crystal  space group  case  theory  remark  result  experimental value
Ti<sub>3</sub>CrRh<sub>2</sub>  P4/mmm  -  DFT (r2SCAN)  -  imaginary part of the interband dielectric function at 0.5 eV 58; imaginary part of the interband dielectric function at 0.75 eV 48; imaginary part of the interband dielectric function at 1 eV 41; imaginary part of the interband dielectric function at 1.25 eV 35; imaginary part of the interband dielectric function at 1.5 eV 31; imaginary part of the interband dielectric function at 2 eV 20  -
Sr2Se3  I41md  at 2 GPa  PET-OMat-S (machine-learned potential)  -  lowest zone-center optical phonon frequency (negative if imaginary) 27.80 cm^-1  -
Mg<sub>2</sub>Be<sub>2</sub>ZnTe<sub>5</sub>  R3m  at 1 GPa  DFT (r2SCAN)  -  volume change -1.639 %  -
Cd<sub>0.375</sub>Hg<sub>0.625</sub>S/CdSe<sub>0.25</sub>S<sub>0.75</sub> heterojunction (substrate: InP(001))  -  -  HSE06 + spin-orbit coupling  -  barrier height for electrons going from Cd0.375Hg0.625S to CdSe0.25S0.75 0.691 eV; barrier height for holes going from Cd0.375Hg0.625S to CdSe0.25S0.75 0.232 eV; calculated band gap E<sub>g</sub> of Cd0.375Hg0.625S 0.926 eV; calculated band gap E<sub>g</sub> of CdSe0.25S0.75 1.848 eV  -
CuGaOS  P21/c  Si on Ga's site, in the growth that favours it most  r²SCAN with HSE06 band edges  -  E<sub>form</sub> (E<sub>F</sub> at midgap) 2.00 eV  -
Na<sub>3</sub>VSi<sub>4</sub>O<sub>11</sub>·H<sub>2</sub>O  P-1  -  r²SCAN+U  -  formation energy relative to the convex hull 4 meV/atom; ρ 2.72 g/cm³  -
Mg<sub>3</sub>Ag<sub>5</sub>In  P6<sub>3</sub>/mcm  -  DFT (r2SCAN)  -  average Mg Bader charge 1.57 e; average Ag Bader charge -0.91 e; average In Bader charge -0.16 e  -
Rb<sub>2</sub>GaCrF<sub>6</sub>  Fm-3m  -  r²SCAN+U  -  formation energy relative to the convex hull 92 meV/atom; ρ 4.05 g/cm³  -
GeIn<sub>2</sub>S<sub>2</sub>Te<sub>2</sub>  R3m  on the lattice of SnIn2S2Te2  rVV10  -  lowest zone-center optical phonon frequency (negative if imaginary) -67.01 cm^-1  -
Ca<sub>3</sub>Rh<sub>2</sub>Bi<sub>4</sub>  C2/m  -  r²SCAN+rVV10  -  ρ × λ (worst axis) 62.8 ×10⁻¹⁶ Ω m²  -
hexagonal GaN(10-10) contacted by PtSi(100)  -  -  r²SCAN+rVV10 with HSE06 band edges  this method failed a lab check: a barrier's change between two metals on one substrate  barrier height Φ<sub>Bn</sub> 1.30 eV; barrier height Φ<sub>Bp</sub> 1.90 eV  PtSi on GaN: Schottky barrier for electrons 0.87 eV (n-type, polycrystalline silicide contact)
Zr<sub>3</sub>Ni<sub>4</sub>Bi<sub>2</sub>Sb<sub>2</sub>  I-42m  p-type carriers  HSE06 + spin-orbit coupling  -  largest ratio of power factor to scattering time at 300 K 8.7 ×10¹⁰ W/(m K² s); largest ratio of power factor to scattering time at 600 K 18 ×10¹⁰ W/(m K² s); largest ratio of power factor to scattering time at 900 K 31 ×10¹⁰ W/(m K² s)  -
Pm-3m BaZrO3(100) on P4/nmm ThOTe(001)  -  -  r²SCAN+rVV10 with HSE06 band edges  -  barrier height for holes going from BaZrO<sub>3</sub> to ThOTe -0.569 eV; barrier height for electrons going from ThOTe to BaZrO<sub>3</sub> 3.57 eV  -
Bi<sub>3</sub>PS<sub>3</sub>  P2<sub>1</sub>/m  -  r²SCAN+rVV10 shifted to the HSE06 gap  -  refractive index n along [010] at λ = 589 nm 5.01; refractive index at 589 nm nearly normal to the bc plane 5.40; index of refraction at 589 nm for light polarized 5° from the c-axis 5.00  -
Ni<sub>7</sub>Zn  Fm-3m  -  TM  doubtful  magnetization M 0.43 μB/atom  -
EuOBr  P4/nmm  +2.4% uniaxial strain along [001], other dimensions held  rev-vdW-DF2  -  density of states within about 0.2 eV of the Fermi energy 1.838 states/eV per atom; near-E<sub>F</sub> spin polarization 100 %; maximum atom-resolved spin moment 6.089 Bohr magnetons; ΔE vs. the undeformed cell 0.302 meV/atom; σ (uniaxial, tension positive) 0.409 GPa  -
tin difluoride (SnF<sub>2</sub>)  Pbcn  -  DFT (r2SCAN)  -  enthalpy of formation -2.39 eV per atom  SnF2 (C2/c): formation enthalpy -648.5 kJ/mol (298.15 K)
CoNiSn<sub>2</sub>  P2<sub>1</sub>/m  -  DFT (r2SCAN)  -  enthalpy of formation 0.17 eV per atom  -
orthorhombic Ca<sub>3</sub>Mn<sub>2</sub>O<sub>7</sub>  Cmc2<sub>1</sub>  Re<sub>Mn</sub> defect, 1 in 8  hybrid DFT (HSE06)  not the ground state  calculated largest E<sub>g</sub> near the Fermi energy 0.455 eV; calculated energy separation between the highest filled and lowest empty states 0.000 eV; total magnetization of the cell 24 Bohr magnetons; maximum atom-resolved spin moment 3.334 Bohr magnetons  undoped Ca3Mn2O7 (Cmc21): band gap 1.29 eV (polycrystal, 295 K, diffuse reflectance)
ScFeGa<sub>5</sub>  P4/mmm  (112)-oriented surface  DFT (r2SCAN)  -  WF 4.40 eV  -
Ti<sub>2</sub>NbSi  P4/mmm  -  DFT (r2SCAN)  -  ratio of absorption cross-section to particle volume for a small sphere suspended in water at wavelengths of 400 to 700 nm 13 μm²/μm³; ratio of absorption cross-section to particle volume for a small sphere suspended in water at wavelengths of 700 to 1350 nm 4.1 μm²/μm³  -
lutetium scandium oxide (LuScO<sub>3</sub>)  Pnma  (100)-oriented surface, 5.6 Å film  DFT-PBEsol  -  CBM depth below vacuum 2.77 eV  -
TeSe4  Cc  holes  HSE06 + spin-orbit coupling  -  Seebeck coefficient (1e+18 cm⁻³ doping, 900 K) 572 uV/K; Seebeck coefficient (1e+19 cm⁻³ doping, 900 K) 456 uV/K; Seebeck coefficient (1e+20 cm⁻³ doping, 900 K) 260 uV/K; Seebeck coefficient (1e+21 cm⁻³ doping, 900 K) 75 uV/K  -
ZnMnAlS<sub>4</sub>  Imma  -  DFT (r2SCAN)  -  ρ 3.60 g/cm³  -